- NbWSe₄ (space group #12), nanosheet, 1 layer: PET-MAD-S 1.6 (machine-learned potential) (remark: doubtful: it includes the strain energy of another functional's geometry) ΔEf -0.78 eV per atom
- TaReOs (space group #40): PBE ΔEf 0.02 eV per atom
- alpha-ThSi2-type CaSi₂: vdW-DF-C09 ΔEf -0.47 eV per atom [expt.: CaSi2 (C12, R-3m): formation enthalpy -151 kJ/mol (298 K)]
- KSr₂ScSe₄ (space group #65): r²SCAN ΔEf -2.10 eV per atom
- Gd₂Cu₄GeSi₃ (space group #123): r²SCAN+rVV10 ΔEf -0.61 eV per atom
- SrGa₂S₄ (space group #70): r²SCAN ΔEf -1.38 eV per atom
- PtIn2 (space group Fm-3m): LDA ΔEf -0.51 eV per atom
- Ti₃Re₃BeSi₂ (space group #189): PBE ΔEf -0.60 eV per atom
- PtAs2 (space group Pa-3): r²SCAN ΔEf -0.59 eV per atom [expt.: formation enthalpy -176 kJ/mol, or -0.607 eV per atom (at 298 K, from decomposition pressures by torsion effusion)]
- NaRhO₂ (space group #227): r²SCAN ΔEf -1.35 eV per atom
- ordered chalcopyrite ZnSnP₂: HSE06 ΔEf -0.26 eV per atom [expt.: formation enthalpy -86.6 kJ/mol]
- HfTiSi₄ (space group #38): r²SCAN ΔEf -0.55 eV per atom